First-principles data

compound & symmetry & functional & remark & formation enthalpy [eV/atom] & expt. \\
\hline
Ni3Zn5 & I4/mmm & DFT-r2SCAN & - & -0.21 & - \\
SnAlCuSc & No. 47 & revTPSS & doubtful: it includes the strain energy of another functional's geometry & -0.41 & - \\
BAl4As4Sb & No. 119 & LAK & - & -0.23 & - \\
Ga2ZnPo4 & No. 40 & DFT-r2SCAN & doubtful: it includes the strain energy of another functional's geometry & -0.26 & - \\
thallium(I) iodate & No. 160 & DFT-r2SCAN & - & -0.56 & formation enthalpy -267.4 kJ/mol (298.15 K, evaluated thermochemical data) \\
AlRuTi6 & No. 12 & DFT-r2SCAN & - & -0.29 & - \\
Fe6MnP4 & No. 187 & DFT-r2SCAN & - & -0.35 & - \\
CrB-type strontium monosilicide & - & DFT-r2SCAN & - & -0.55 & formation enthalpy -103.4 kJ/mol (powder, 298 K, Knudsen effusion mass spectrometry and weight loss) \\
Si2CO2 & No. 141 & r2SCAN+rVV10 & - & -1.72 & - \\
RhNi3Sr2Ge4 & No. 115 & DFT-r2SCAN & - & -0.55 & - \\
ZrLiNTe & No. 156 & r2SCAN+rVV10 & - & -1.20 & - \\
FeAuSi2 & C2221 & DFT-r2SCAN & - & 0.08 & - \\